We ran AMSET without the carriers' screening of phonons (r2SCAN's bands fitted to HSE06's, with spin-orbit coupling) on Sn5AlNa in P1 (temperature: 900, bands: hse06, carriers: electrons, doping: 19) and found that its ratio of POP to total scattering rate for electrons in the pristine crystal at T = 900 K is 85 %, its intrinsic electron–polar-phonon scattering rate at 900 K is 24.0 per ps, its n-type electrical conductivity from AMSET at a carrier density of 10¹⁹ cm⁻³ and T = 900 K is 470 S/cm and its AMSET thermopower at n = 10¹⁹ cm⁻³ and T = 900 K is -244 μV/K.
When A15 Ti3Ir in Pm-3n is calculated with r²SCAN, the volume-normalized absorption cross section of a small nanosphere in water (400–700 nm) is 15 μm²/μm³ and the volume-normalized absorption cross section of a small nanosphere in water (700–1350 nm) is 4.0 μm²/μm³.
We ran r2SCAN+rVV10 on cubic perovskite strontium ferrate(IV) in Pm-3m (-1.5% (110) biaxial strain) and found that its density of states within about 0.2 eV of the Fermi energy is 0.179 states/eV per atom, its electron spin polarization in an energy window around E_F is 0.33 % and its largest on-site spin moment is 3.253 μB. In the lab, unstrained SrFeO3 (perovskite, Pm-3m) shows an ordered moment of 2.7 μB (for Fe, 77 K, helical spin structure).
When Ga2TeS2 in Cc is calculated with r²SCAN, the r2SCAN electronic dielectric constant is 7.32.
When Ag6MgMo10O33 in P1 is calculated with r2SCAN+U, the magnetic moment per atom is 0.00 μB/atom.
We ran r²SCAN on Ni2Lu3Ge3 in Cmcm and found that its enthalpy of formation is -0.85 eV per atom.
We ran HSE on a N dopant on an O site in Hf2Y2O5Se2 in I4/mmm (on the 8g position, fractional coordinates 0, 0.5, 0.1) (remark: further charges may be stable) and found that its (0/-1) thermodynamic transition level above the valence band edge is 0.04 eV and its (0/-1) thermodynamic transition level below the conduction band edge is 3.06 eV.
We ran GGA-PBEsol on Co4Fe2AlGa in Pmmn (2 + 2 superlattice) and found that its average volume per atom is 11.1 Å3/atom.
We ran r²SCAN on Au4Cu2Pd3 in C2/m and found that its principal EFG component V_zz at the Cu site is 0.82 ×10²¹ V/m², its EFG asymmetry (Cu) is 0.07, its Cu quadrupolar coupling constant C_Q (absolute value) is 4.38 MHz and its highest zero-field quadrupole resonance frequency of the Cu nuclei is 2.19 MHz.
We ran r2SCAN + SOC on n-type carriers in monoclinic copper germanium sulfide in Cc (remark: The undoped crystal's own electrons and holes change the coefficient by 10 μV/K or more up to 10¹⁸ per cm³ at 600 K and up to 10¹⁹ at 900 K, and the second set's often at heavier doping and lower temperature too. Those values hang on the gap, and on giving electrons and holes the same relaxation time. r2SCAN usually makes a gap too narrow. HSE06 gives these bands a gap of 1.20 eV) and found that its Seebeck coefficient at 900 K and a carrier concentration of 1e+18 cm⁻³ is -126 μV/K, its Seebeck coefficient at 900 K and a carrier concentration of 1e+19 cm⁻³ is -238 μV/K, its Seebeck coefficient at 900 K and a carrier concentration of 1e+20 cm⁻³ is -201 μV/K and its Seebeck coefficient at 900 K and a carrier concentration of 1e+21 cm⁻³ is -99 μV/K.
We ran an estimate of Ce³⁺'s light (PBEsol ΔSCF and a learned potential's force constants, scaled to measurement) on HfBa4O6 in R-3c and found that its estimated Ce³⁺ 5d→4f emission energy is 1.92 eV.
We ran r²SCAN on WCa2N3 in P-1 and found that its low-frequency dielectric constant is 14.9.